Simulation summary

crystal & symmetry & system & method & result & expt. \\
\hline
tetragonal TaMo$_{3}$ & P4/mmm, No. 123 & - & r²SCAN & lattice parameter a 3.181 Å; lattice constant c 12.77 Å & - \\
trigonal BaLaPd$_{2}$Sb$_{2}$ & P-3m1, No. 164 & - & r²SCAN & lattice parameter a 4.609 Å; lattice constant c 9.102 Å & - \\
triclinic C$_{4}$Cl$_{4}$S$_{3}$ & P-1, No. 2 & -1.5% (001) biaxial strain & HSE06+D3 & lattice parameter a 7.756 Å; b lattice parameter 7.944 Å; lattice constant c 8.796 Å; D$_{calc}$ 1.952 g/cm^3; avg. NN distance r$_{NN}$ 1.644 Å; minimum distance from Cl to its nearest neighbors 1.681 Å & - \\
1T-NbTe2 & P-3m1 & - & r2SCAN+D3(BJ) & lattice parameter a 3.688 Å; lattice constant c 6.861 Å & NbTe2 (P-3m1): a = 3.66 Å (nanostructure) \\
alpha-Si$_{3}$N$_{4}$ & P31c, No. 159 & - & r²SCAN & lattice parameter a 7.752 Å; lattice constant c 5.619 Å; D$_{calc}$ 3.186 g/cm^3; avg. NN distance r$_{NN}$ 1.727 Å; minimum distance from Si to its nearest neighbors 1.720 Å; d$_{max}$ from Si to its first coordination shell 1.749 Å & a = 7.748, c = 5.618 Å (α, 298 K), density = 3.2 g/cm³ (α, ceramic, hot pressed) \\
trigonal Mg$_{2}$Y$_{2}$LuIn & P-3m1, No. 164 & -0.75% (0001) biaxial strain & r²SCAN & lattice parameter a 5.259 Å; lattice constant c 6.506 Å; D$_{calc}$ 5.500 g/cm^3; avg. NN distance r$_{NN}$ 3.165 Å; minimum distance from Mg to its nearest neighbors 3.138 Å; d$_{max}$ from Mg to its first coordination shell 3.774 Å & - \\
rhombohedral In$_{4}$Ga$_{3}$As$_{4}$Sb$_{3}$ & R3m, No. 160 & As-site Te (next to 4 Ga), 25% Te substitution & r²SCAN & lattice parameter a 4.430 Å; lattice constant c 75.13 Å; relative change in mean atomic volume 5.648 % & - \\
rhombohedral perovskite CsGeI$_{3}$ & - & - & BEEF-vdW & lattice parameter a 8.664 Å; lattice constant c 11.216 Å & a = 8.358, c = 10.61 Å (293 K, diffraction) \\
tetragonal BaAuIn$_{2}$Ge & I4mm, No. 107 & - & r²SCAN & lattice parameter a 4.690 Å; lattice constant c 11.78 Å & - \\
CoP & Pnma & - & r2SCAN0 & lattice parameter a 5.031 Å; b lattice parameter 3.228 Å; lattice constant c 5.655 Å & a = 5.6 Å (oP8, on the paper's own axes) \\
tetragonal Na$_{3}$PS$_{4}$ & P-42$_{1}$c, No. 114 & - & rVV10 & lattice parameter a 6.936 Å; lattice constant c 7.073 Å & a = 6.952, c = 7.076 Å (tetragonal) \\
orthorhombic CsSCN & Pnma, No. 62 & - & r²SCAN & lattice parameter a 8.044 Å; b lattice parameter 6.309 Å; lattice constant c 8.417 Å & a = 7.978, b = 6.332, c = 8.332 Å (diffraction, on the paper's own axes) \\
tetragonal HfZrNb$_{2}$Ge$_{2}$ & I4mm, No. 107 & - & r²SCAN & lattice parameter a 3.855 Å; lattice constant c 14.88 Å; D$_{calc}$ 9.026 g/cm^3; avg. NN distance r$_{NN}$ 2.766 Å & - \\
tetragonal BaCa$_{6}$Mg$_{2}$ & P4/mmm, No. 123 & - & r²SCAN & lattice parameter a 5.418 Å; lattice constant c 13.04 Å & - \\
Ti2TaS5Se & P3m1 & at 3 GPa & r2SCAN+D3(BJ) & lattice parameter a 3.372 Å; lattice constant c 16.79 Å; D$_{calc}$ 5.184 g/cm^3; avg. NN distance r$_{NN}$ 2.431 Å; minimum distance from Ti to its nearest neighbors 2.398 Å; d$_{max}$ from Ti to its first coordination shell 2.408 Å & - \\
rhombohedral Na$_{2}$SrSnI$_{6}$ & R3, No. 146 & - & r²SCAN & lattice parameter a 8.074 Å; lattice constant c 22.07 Å; D$_{calc}$ 4.054 g/cm^3; avg. NN distance r$_{NN}$ 3.189 Å & - \\